## monolayer MoSSe (S side down) on ZrSiSe
r2SCAN+rVV10 with HSE06 band edges results
remark: this method failed a lab check: a barrier's change between two contacts, against spectra
electron injection barrier: 0.621 eV
hole injection barrier: 1.33 eV

## Al2Cu (space group C2/c)
r2SCAN+SOC results
average volume per atom: 14.3 Å³/atom
measured: Al2Cu (I4/mcm): volume = 14.96 Å³/atom (diffraction)

## La5Sc4Pt4 (space group I4/m)
DFT-r2SCAN results
average Bader volume of La: 26.4 Å^3
average Bader volume of Sc: 15.8 Å^3
average Bader volume of Pt: 35.1 Å^3

## Ba2Ca2BiAsO (space group I4mm)
r2SCAN+rVV10 and r2SCAN results
remark: signs depend on the cell's orientation
piezoelectric charge constant (d15): 1.1 pC/N
piezoelectric charge constant (d31): -3.2 pC/N
piezoelectric charge constant (d33): 7.6 pC/N

## GaAlAsSb (space group R3m), +1.5% shear strain between [11-20] and [0001]
DFT-r2SCAN results
mean nearest-neighbour distance: 2.522 Å
minimum first-shell distance around Sb: 2.596 Å
longest Sb–neighbour distance in the first coordination sphere: 2.670 Å

## AgGaTe2 (space group I-42d)
HSE06@PBE results
computed bandgap: 1.08 eV
measured: band gap = 1.32 eV

## LiSc3Pa3S8 (space group R-3m)
DFT-r2SCAN results
average volume per atom: 20.5 Å³/atom

## Y3AlSe6 (space group Cmc21)
DFT-HSE06 results
electronic dielectric constant: 6.36
optical refractive index: 2.52
optical birefringence: 0.051
sub-gap reflectivity R: 0.187
electronic polarizability volume: 39.4 Å³ per formula unit

## Zr6Al2P (space group P-62m)
DFT-r2SCAN results
Zr 4d contribution to N(EF) in states per eV per Zr atom: 0.96
Al 3p contribution to N(EF) in states per eV per Al atom: 0.29
P 3p contribution to N(EF) in states per eV per P atom: 0.055

## CsSnI3 (space group Pnma)
r2SCAN+rVV10 results
occupied I 5p band center relative to the valence band maximum: -2.78 eV

## W2SiTeSe5 (space group P2)
r2SCAN+rVV10 results
bulk modulus: 25 GPa

## Na2TlLaI6 (space group R3)
r2SCAN+rVV10 results
average Bader volume of Na: 10.2 Å^3
average Bader volume of Tl: 33.7 Å^3
average Bader volume of La: 23.4 Å^3
average Bader volume of I: 55.3 Å^3

## ordered GaP0.2Sb0.8 (space group Imm2)
DFT-HSE06 results
computed minimum direct energy gap: 0.719 eV

## Cu2Ti3Nb2O12 (space group P-1), nonmagnetic calculation
DFT-HSE06 results
computed bandgap: 2.15 eV

## Ag2Al2TeSe3 (space group C2), Ag vacancy, in the growth that favours it most
r2SCAN+rVV10 with HSE06 band edges results
defect formation energy ΔHD,q (q = 0, EF = EV): 1.08 eV
defect formation energy ΔHD,q (q = -1, EF = EV): 1.17 eV

## Gd2Si0.625Ge0.375O5 (space group P21/c), random-alloy phase
DFT-r2SCAN results
alloy mixing energy E_mix: 4.4 meV/atom
regular-solution interaction parameter: 0.150 eV per shared site
net spin magnetic moment per atom: 0.00 μB/atom
crystallographic density Dx: 6.89 g/cm3
volume in excess of the Vegard's law prediction: 0.1 %